1. ZrMoSi (Pmmn, orthorhombic): r²SCAN resistivity times mean free path along worst axis 31.6 ×10⁻¹⁶ Ω m²
2. Sr2TmNbO6 (Imm2, orthorhombic), O 1s: HSE06 binding energy from the valence band top 526.38 eV
3. AgReBr6 (R-3, rhombohedral): r2SCAN+rVV10 sizes of spin moments (with spin-orbit coupling, Re) 1.37 μB, net spin moment (with spin-orbit coupling) 1.94 μB per formula unit
4. IGZO (ZnInGaO4) (R3m, rhombohedral), Ge(In) center, defect formation energy minimized over growth conditions: r2SCAN with HSE06 band edges formation energy with Fermi level at valence band top (charge +1) -2.18 eV, formation energy with Fermi level at valence band top (charge 0) 0.80 eV
5. SrMg2InSi (I4mm, tetragonal): r²SCAN bulk modulus 47 GPa
6. dimanganese trisulfate (Mn2(SO4)3) (R-3, rhombohedral): r2SCAN+U nearest neighbours (S–O) 1.45 Å, nearest neighbours (Mn–O) 1.89 Å
7. tetragonal La2BiO2(101)/cubic BaO(100) interface: r2SCAN+rVV10 with HSE06 band edges (remark: this method failed a lab check: a barrier's change between two metals on one substrate) electron barrier 0.944 eV, hole barrier 2.28 eV
8. melt-quenched amorphous (Al2O3)0.673(P2O5)0.145(SiO2)0.182: r2SCAN+rVV10 (remark: a learned potential made the glass) density 2.917 g/cm³, Young's modulus 120.516 GPa, mean coordination of the cations 4.379, mean bond length 1.748 Å, formation energy -3.039 eV/atom
9. Ni2Ta4S7O5 (Amm2, orthorhombic): HSE06 net magnetic moment 0.11 μB/atom
10. Ca6Pd5(100) (C2/m, monoclinic): RPBE adsorption energy of H by RPBE -0.35 eV, adsorption energy of CO by RPBE -0.97 eV, adsorption energy of H less that of CO by RPBE 0.62 eV
11. Pu2Rh3As (R-3m, rhombohedral): r²SCAN electrons per atom (filled shells, As 4s) 1.4, band centre from the Fermi level (filled shells, As 4s) -12.49 eV, electrons per atom (filled shells, As 4p) 3.3, band centre from the Fermi level (filled shells, As 4p) -4.83 eV
12. CdZn2PBr3 (Pm, monoclinic): r2SCAN with spin–orbit coupling valence spin splitting 0.00 meV, conduction spin splitting 0.00 meV, conduction spin splitting coefficient α 0.06 eV Å
13. Hf3TaC2As2 (P3m1, trigonal): r²SCAN colour CIELAB (L*) 73, colour CIELAB (a*) 3, colour CIELAB (b*) 8, colour CIELAB (C*) 8
14. SrCaAg2Bi2 (P3m1, trigonal): r2SCAN+rVV10 shear modulus 27.0 GPa, Young's modulus 67.8 GPa, Poisson ratio 0.26, density 7.67 g/cm³, hydrostatic bulk modulus 43.1 GPa, universal anisotropy index 0.41
15. Sr3Ag2In3 (Cmcm, orthorhombic): r²SCAN reflectance (450 nm) 49 %, reflectance (550 nm) 60 %, reflectance (633 nm) 62 %, reflectance (650 nm) 62 %
16. CsBaTmCl6 (P-31c): r2SCAN+rVV10 (remark: 4f levels left out) energy above hull 89 meV/atom, density 3.26 g/cm³
17. orthorhombic germanium(II) sulfide (Pnma, orthorhombic): r2SCAN+rVV10 bulk over shear modulus 1.31, longitudinal sound speed 3.89 km/s, transverse sound speed 2.39 km/s, mean sound speed 2.64 km/s, Debye temperature 284 K, minimum lattice thermal conductivity 0.63 W/(m K)
18. As2OSe2 (P-1), (1-10) surface: r2SCAN+rVV10 surface energy 0.29 J/m2
19. Pb4SSe2Te (P2/m), +1.6% biaxial strain in the (001) plane: r²SCAN energy relative to the unstrained cell 3.325 meV/atom, mean in-plane stress, positive in tension 1.096 GPa
20. MgCdZn2O4 (R3m, rhombohedral): r²SCAN mean electron effective mass 0.21 m_e
21. RbY2TlSe4 (P-6m2): TASK hole mass (harmonic mean over directions) 1.121 m_e
22. MoTe2 (Cmce): r2SCAN+rVV10 gap slope with pressure -108 meV/GPa, calculated gap slope with log volume 3.18 eV, calculated least direct gap slope with log volume -0.44 eV, hydrostatic bulk modulus 29.4 GPa; vs observed: MoTe2 (P63/mmc): bulk modulus 39.41 GPa (powder, synchrotron X-ray diffraction in a diamond anvil cell)
23. TiNbWBi (P4/nmm, tetragonal): r²SCAN calculated band gap 0.00 eV
24. MnRu5Al6 (Cmmm, orthorhombic): r²SCAN plasma frequency 4.62 eV, rms Fermi velocity 5.23 ×10⁵ m/s, resistivity times mean free path 12.9 ×10⁻¹⁶ Ω m², lowest plasma frequency 3.62 eV, highest plasma frequency 5.76 eV, resistivity times mean free path along best axis 8.71 ×10⁻¹⁶ Ω m²
25. iron trialuminide (FeAl3) (Cmcm, orthorhombic): r²SCAN mean Bader basin volume (Fe) 26.4 Å³, mean Bader basin volume (Al) 10.0 Å³
26. Cu3VTe2S2 (Cmm2): r2SCAN shifted to the HSE06 gap refractive index at long wavelengths 3.04, electronic permittivity 9.27, refractive index at 589 nm 4.49, birefringence at long wavelengths 0.281, birefringence at 589 nm 0.642, onset of direct absorption at 1 per μm 1.79 eV
27. Ni(N2H4)3(NO3)2 (P-3c1): r2SCAN+rVV10 energy above hull 377 meV/atom, cohesive energy 3.63 eV/atom, density 2.24 g/cm³
28. Cs2TlV3F12 (P-1, triclinic): r2SCAN+U nearest neighbours (V–F) 1.87 Å, nearest neighbours (Tl–F) 2.76 Å, nearest neighbours (Cs–F) 2.92 Å
29. trigonal PtTe2(0001)/orthorhombic CuTe(001) stack: r2SCAN+rVV10 work of separation 0.309 J/m², shortest distance across 3.57 Å, contact potential -0.159 eV
30. Ge(001) with a Hf5Sn3 overlayer: r²SCAN interface energy 0.21 J/m²
31. Zn3MnO4 (Pmn21, orthorhombic): HSE06 calculated band gap 1.62 eV
32. Cs3RbBr4 (Cmmm, orthorhombic), +3% strain applied along the [001] axis: PBEsol volume 45.3 Å³/atom